ZnP2 in Pna21, (010) surface, 5.1 Å film | LDA | calculated Eg 0.00 eV [experimental value: bulk ZnP2 (P43212): band gap = 2.1 eV (single crystal, indirect gap)]
Cs2PdAuO4 in Amm2, (010) surface, 10.4 Å film | PBEsol | calculated Eg 0.00 eV